Calculated properties

Crystal; Space group; System; Theory; Remark; Result; experiment
KNaS2O7; P-1, No. 2; holes; HSE06 + spin-orbit coupling; The holes are so heavy that they may hop rather than move in bands, which the calculation assumes; "Seebeck coefficient at room temperature and a carrier concentration of 1e+18 cm⁻³ 790 μV K⁻¹; Seebeck coefficient at room temperature and a carrier concentration of 1e+19 cm⁻³ 592 μV K⁻¹; Seebeck coefficient at room temperature and a carrier concentration of 1e+20 cm⁻³ 394 μV K⁻¹; Seebeck coefficient at room temperature and a carrier concentration of 1e+21 cm⁻³ 200 μV K⁻¹"; -
CaNi2Si3; Cmcm, No. 63; -; r2SCAN; -; "dNN(Ni–Si) 2.30 Å; dNN(Ca–Si) 3.10 Å"; -
MgTa2N4; Cmcm; (130) surface, ending in N over Mg; r2SCAN; -; γ_surf 1.51 J/m2; -
Ag3TaTe4; P-43m, No. 215; electrons; r²SCAN + spin-orbit coupling; The undoped crystal's own electrons and holes change the coefficient by 10 μV/K or more up to 10¹⁸ per cm³ at 900 K, and the second set's often at heavier doping and lower temperature too. Those values hang on the gap, and on giving electrons and holes the same relaxation time. r2SCAN usually makes a gap too narrow. HSE06 gives these bands a gap of 1.75 eV; "Seebeck coefficient at 900 K and a carrier concentration of 1e+18 cm⁻³ -713 μV K⁻¹; Seebeck coefficient at 900 K and a carrier concentration of 1e+19 cm⁻³ -535 μV K⁻¹; Seebeck coefficient at 900 K and a carrier concentration of 1e+20 cm⁻³ -337 μV K⁻¹; Seebeck coefficient at 900 K and a carrier concentration of 1e+21 cm⁻³ -144 μV K⁻¹"; -
Cs3Zn2PaO6; P-3m1, No. 164; -; HSE06; -; "calculated min. direct gap 3.92 eV; calculated band gap in the presence of spin-orbit coupling 3.53 eV; calculated Eg^dir (with SOC) 3.93 eV"; -
Mg2HgCd3S3Te3; P31m, No. 157; -; SevenNet-l3i5 (machine-learned potential); -; V/N 30.3 A^3/atom; -
BaDy2S4; Pnma; at 300 K; r²SCAN+rVV10; -; "median velocity of phonons carrying heat along the worst-conducting direction 1.6 km/s; κ-weighted median phonon lifetime for transport along the least conductive direction 27 ps"; -
Cu2SiS3; Cmc2_1, No. 36; +2.25% biaxial strain in the (010) plane, other dimensions held; HISS; -; calculated direct band gap 3.074 eV; unstrained Cu2SiS3 (Cc): band gap 2.56 eV (powder)
Zr4NiBi2; I4/mcm, No. 140; (101) slab, 9.2 Å film; r²SCAN+rVV10; -; electronic DOS in a window of about ±0.2 eV centered on the Fermi energy 0.912 states/eV per atom; -
Y2Hf2O5Se2; I4/mmm; Zr on Y's site; r²SCAN with HSE06 band edges; -; "trap level Et − Ev (+/0) 2.19 eV; trap depth Ec − Et (+/0) 0.91 eV; trap level Et − Ev (0/−) 2.90 eV; trap depth Ec − Et (0/−) 0.20 eV"; -
VPt8; I4/mmm, No. 139; -; r2SCAN; -; "bare intraband plasma frequency ħω_p 5.39 eV; lowest unscreened intraband plasma energy over electric-field directions 5.30 eV; −ε1/ε2 at 633 nm 0.85; solar absorptance αs (opaque) 24 %; VLT (10 nm film) 12 %; width of the photon-energy range with hyperbolic dispersion 0.00 eV"; -
La2Au4ZnGe3; P-4m2, No. 115; -; r2SCAN; -; "average partial charge on lanthanum by Bader partitioning 1.65 e; average partial charge on gold by Bader partitioning -0.93 e; average partial charge on zinc by Bader partitioning 0.33 e; average partial charge on germanium by Bader partitioning 0.03 e"; -
C4H14Ga2N2Se5; C2/c, No. 15; -; r²SCAN+rVV10; -; "effective hole mass along a direction tilted 9° from the c axis 2.1 m_e; effective hole mass along a direction tilted 9° from the normal to the b–c plane 5.7 m_e; mh* along b 8.1 m_e"; -
AgGaP2S6; C2, No. 5; -; r²SCAN + spin-orbit coupling; -; intrinsic thermopower at 900 K -335 μV K⁻¹; -
SrCa4Au5; P4/mmm; -; r2SCAN; -; formation energy per atom -0.80 eV/atom; -
VSe2; P4_2/mnm, No. 136; -; LDA; -; magnetization M 0.00 μB per atom; -
Er2Ni2Ga; Immm, No. 71; -; r2SCAN; -; "elastic tensor component C44 22.2 GPa; elastic tensor component C55 38.7 GPa; elastic tensor component C66 63.4 GPa"; -
LaRhZn2; Pmmn, No. 59; -; r2SCAN; -; "imaginary part of the dielectric constant due to interband transitions at 0.5 eV 81; imaginary part of the dielectric constant due to interband transitions at 0.75 eV 59; imaginary part of the dielectric constant due to interband transitions at 1 eV 40; imaginary part of the dielectric constant due to interband transitions at 1.25 eV 28; imaginary part of the dielectric constant due to interband transitions at 1.5 eV 20; imaginary part of the dielectric constant due to interband transitions at 2 eV 19"; -
olivine-type CaYGaO4; -; holes; HSE06 + spin-orbit coupling; -; "peak thermoelectric power factor per relaxation time at room temperature 18 ×10¹⁰ W/(m K² s); peak thermoelectric power factor per relaxation time at 600 K 24 ×10¹⁰ W/(m K² s); peak thermoelectric power factor per relaxation time at 900 K 25 ×10¹⁰ W/(m K² s)"; -
Mn2CrVSe6; R3, No. 146; at 300 K; r2SCAN; "metallic, and in good metals electrons carry most of the heat; the lattice part leaves out scattering by electrons, so may be too high"; "phonon thermal conductivity along the a axis 4.3 W/mK; κL along b 4.3 W/mK; lattice thermal conductivity along the c axis 5.8 W/mK"; -
Sc4SeS5; C2/m; S vacancy, site 4i at 0.34 0 0.67; DD-RSH-CAM; further charges may be stable; "trap level Et − Ev (2+/+) 1.21 eV; trap depth Ec − Et (2+/+) 0.07 eV; trap level Et − Ev (+/0) 1.26 eV; trap depth Ec − Et (+/0) 0.02 eV"; -
La4GaSnGe4; P4/m, No. 83; -; r2SCAN; doubtful; electronic DOS in a window of about ±0.2 eV centered on the Fermi energy 0.442 states/eV per atom; -
FrAuH2; R-3m; -; r²SCAN+rVV10; -; formation energy per atom -0.26 eV/atom; -
zinc-blende GaAs; F-43m; Mo on Ga's site; DD-RSH-CAM; -; "zero-phonon line energy E_ZPL for capture of a hole by the defect with charge 0 0.85 eV; lattice relaxation energy for hole capture by the 0 charge state 0.27 eV; mean phonon energy ħω for hole capture at q = 0 22 meV; Huang–Rhys factor S (lower bound, hole capture, q = 0) 12.5; crossing-point barrier for nonradiative multiphonon hole capture by the center in charge state 0 0.30 eV; emission maximum assuming radiative hole capture by a center of charge 0 0.57 eV"; -
TmBi2O4Br; P4/mmm, No. 123; -; r²SCAN + spin-orbit coupling; -; intrinsic thermopower at 900 K -544 μV K⁻¹; -
Tb5C2Br9; P2_1/c, No. 14; -; r²SCAN+rVV10; -; energy separation ΔE to the next valence band 0.00 eV; -
PuI2Br6; C2/c, No. 15; -; r²SCAN+rVV10; -; barycentre of the filled part of the Br 4p band referenced to the valence band edge Ev -2.41 eV; -
TaNb6Bi; Pm-3, No. 200; -; r2SCAN; -; "bare intraband plasma frequency ħω_p 2.48 eV; lowest plasmon excitation energy 20.46 eV; −ε1/ε2 at 633 nm 0.11; solar absorptance αs (opaque) 35 %; VLT (10 nm film) 17 %; average interband ε₂ between 800 and 2500 nm 70"; -
C6H7NS; P-1, No. 2; -; HSE06; -; "calculated min. direct gap 3.31 eV; calculated band gap in the presence of spin-orbit coupling 3.25 eV"; -
Ag2HgGeSe2S2; C2; -; HSE06; -; calculated Eg 0.90 eV; -
Ba3SrF8; I4/mmm, No. 139; -; r2SCAN; -; "modulus of elasticity in shear 27.4 GPa; Young's modulus of elasticity 72.0 GPa; Poisson ratio (ν) 0.31; calculated density 4.78 g cm⁻³; bulk modulus 63.9 GPa; universal anisotropy index (5G_V/GR + KV/KR − 6) 0.00"; -
Ga2AlSbTe3; Cm; -; PET-OMAD-S (machine-learned potential); -; "polycrystalline shear modulus in the Voigt-Reuss-Hill approximation 19.13 GPa; aggregate Young's modulus Y (VRH) 47.19 GPa; VRH Poisson's ratio 0.233; longitudinal wave velocity of the polycrystalline aggregate 3.235 km/s; polycrystalline transverse sound velocity 1.909 km/s; Debye characteristic temperature from elastic data 201.9 K"; -